Computed values

Calculations on SrAuScSe3 (No. 11) with HSE06 yield a calculated energy band gap of 0.5 eV.

Calculations on MgTa2O6 (P42/mnm) with BLYP yield a calculated energy band gap of 2.8 eV. In the lab, it shows an optical gap of 4.28 eV (at an unstated temperature, from the absorption edge in transmission, on a single crystal).